At the r²SCAN level, YMgSn2 [I-42m] shows a plasma frequency of 2.37 eV, a r.m.s. Fermi speed of 5.32 ×10⁵ m/s, a ρλ of 48.2 ×10⁻¹⁶ Ω m², a plasma frequency along the direction where it is lowest of 2.07 eV, a plasma frequency along the direction where it is highest of 2.51 eV and a product of resistivity and electron mean free path along the most favourable axis of 44.2 ×10⁻¹⁶ Ω m².
According to an optimally tuned hybrid with spin-orbit coupling, TlTaS3 [Pnma] (geometry: r2SCAN) has a calculated minimum vertical gap between the valence and conduction bands of 1.18 eV. As measured, TlTaS3 (Pnma) has a band gap of 0.78 eV (chain structure of edge-sharing double octahedra, powder, optical measurement).
At the HSE level, Sn on Bi's site in BiSc(BO3)2 [R-3] shows a transition level ε(1+/1-) measured from the VBM of 2.69 eV and a transition level ε(1+/1-) measured down from the CBM of 2.44 eV.
According to MACE-MPA-0 (machine-learned potential), NaGeNO [Pmmn] (remark: without LO-TO splitting) has a maximum zone-center phonon frequency (no LO-TO splitting) of 590 cm-1.
At the SevenNet-l3i5 (machine-learned potential) level, MoPtCo [Cmmm] shows a minimum optical phonon frequency ω_min at the Γ point (imaginary modes negative) of 58.46 cm-1.
At the r²SCAN level, ScHf2Zr4Ti [P4/mmm] shows a first-neighbor distance r(Hf–Zr) of 3.12 Å, a first-neighbor distance r(Zr–Ti) of 3.12 Å and a first-neighbor distance r(Sc–Hf) of 3.16 Å.
According to r2SCAN with HSE06 band edges, nitrogen-site oxygen (O_N) in Ca3BN3 [P4/mmm] (1c position, (x, y, z) = (0.5, 0.5, 0), growth chemical potentials minimizing the defect's E_form) has a ΔEf(q = +1) with the Fermi energy at the VBM of -1.32 eV.
According to GGA-PBEsol, La2Y2O4TeSe [Amm2] (ε_biax = -2% in the (001) plane) has a static k value of 22.
According to r²SCAN, CaPdP [P63/mmc] has a phonon-limited basal-plane resistivity at 300 K of 20.95 μΩ·cm, a dimensionless electron–phonon coupling λel-ph of 0.645 and an average distance an electron travels between collisions at 300 K of 4.691 nm.
According to r²SCAN, Ca2Pt4Ga3Sn [P-4m2] has an unscreened intraband plasma energy of 3.90 eV, a smallest principal value of unscreened ħω_p of 2.81 eV, a lowest plasmon energy of 13.31 eV, a plasmonic quality factor −ε1/ε2 at 633 nm of 0.71, a solar absorptance αs (opaque) of 34 % and a visible light transmittance of a 10 nm film of 31 %.
At the r²SCAN level, ScFe2Pd8 [C2/m] shows a magnetic moment on the scandium atom of -0.08 Bohr magnetons and a magnetic moment on the iron atom of 3.47 Bohr magnetons.
At the r²SCAN level, WTi2IrO8 [Cmm2] (+0.75% [001] uniaxial strain) shows an a of 6.603 Å, a b of 6.648 Å, a unit-cell parameter c of 5.933 Å, a density of 7.648 g/cm3, a mean NN distance of 1.944 Å and a shortest bond length from Ti to its first coordination sphere of 1.887 Å.